DFT results

MgZn4Bi (F-43m)
functional: r²SCAN
imaginary part of the interband dielectric function at 3 eV: 8.9
imaginary part of the interband dielectric function at 5 eV: 1.7

Hf₃Fe₂Si₃ (#63)
functional: r²SCAN
bandgap calculated with spin–orbit coupling (SOC): 0.00 eV

AgZn₂GaO₄ (#121), substitutional Al on the Zn site (Al_Zn)
functional: DD-RSH-CAM
remark: further charges may be stable
(+/0) thermodynamic transition level above the valence band edge: 2.69 eV
(+/0) thermodynamic transition level below the conduction band edge: 0.03 eV

YF3 (P-3c1), self-trapped electron
functional: r²SCAN
trapping energy: 1.18 eV
energy level below the conduction band minimum: 2.73 eV
distortion energy E_dist: 1.55 eV
hopping barrier: 0.43 eV

C5H4N4S (Ibam)
functional: HSE
calculated electronic band gap: 3.1 eV

O3-NaCoO2 (R-3m), (11-20) surface, 8.7 Å film
functional: GGA-PBEsol
remark: doubtful
surface EA: 3.5 eV

Ga₈PGeAs₅Sb (#1), near configuration
functional: r²SCAN+SOC
remark: doubtful: it includes the strain energy of another functional's geometry
energy of the pair relative to the two isolated defects: 0.055 eV

KNaSmTaO5 (P4/nmm), O vacancy, site 8j at 0.02 0.02 0.67, in the growth that favours it most
functional: r²SCAN with HSE06 band edges
remark: further charges may be stable
formation energy ΔEf with the Fermi level at the center of the bandgap: -1.17 eV

BiN₂F₃ (#11)
functional: r²SCAN and r²SCAN+rVV10
ion-clamped dielectric constant: 2.39
ε_ion: 6.78
index of refraction: 1.55
double refraction: 0.167
reflectance in the transparent region below the gap: 0.046
αe: 7.92 Å³ per formula unit

Ba2CeCu2Se5 (C2/m)
functional: r²SCAN+rVV10 shifted to the HSE06 gap
n at 589 nm along the indicatrix axis 7° from the crystallographic c axis: 2.76
refractive index at 589 nm nearly normal to the bc plane: 2.77
b-axis refractive index at 589 nm: 2.95

Sc2MgAu3 (P-3m1)
functional: r²SCAN
g(EF): 0.53 per eV per atom

dehydroxylated pyrophyllite (Al2Si4O11) (P-1)
functional: HSE06+D3(BJ)
mean atomic volume: 13 A^3/atom
observed: volume 13.02 Å³/atom (diffraction)

BiSiTe3 (P-31m), interstitial H
functional: DD-RSH-CAM
(+/−) thermodynamic transition level above the valence band edge: 0.40 eV
(+/−) thermodynamic transition level below the conduction band edge: 0.74 eV

KVO₂(SO₄)·H₂O (#19)
functional: r²SCAN
band-gap shift per unit pressure: 6.9 meV/GPa
calculated slope of Eg versus the natural logarithm of volume: -0.22 eV
calculated V(∂Eg^dir/∂V): -0.22 eV
modulus of hydrostatic compression: 31.8 GPa

Cu₂BeSnSe₄ (#82)
functional: r²SCAN + SOC
remark: The undoped crystal's own electrons and holes change the coefficient by 10 μV/K or more up to 10¹⁸ per cm³ at 600 K and up to 10¹⁹ at 900 K, and the second set's often at heavier doping and lower temperature too. Those values, of which some even have their sign reversed, hang on the gap, and on giving electrons and holes the same relaxation time. r2SCAN usually makes a gap too narrow. HSE06 gives these bands a gap of 1.12 eV
σaa/τ at zero doping and T = 300 K: 0.00028 ×10¹⁸ per Ω m s
σaa/τ at zero doping and T = 600 K: 0.067 ×10¹⁸ per Ω m s
σaa/τ at zero doping and T = 900 K: 0.59 ×10¹⁸ per Ω m s
intrinsic c-axis conductivity per unit relaxation time (σc/τ) at room temperature: 0.00024 ×10¹⁸ per Ω m s
intrinsic c-axis conductivity per unit relaxation time (σc/τ) at T = 600 K: 0.058 ×10¹⁸ per Ω m s
intrinsic c-axis conductivity per unit relaxation time (σc/τ) at T = 900 K: 0.48 ×10¹⁸ per Ω m s

cubic C(100) covered by BaH₂(100)
functional: r²SCAN+rVV10
shortest distance across the interface: 1.10 Å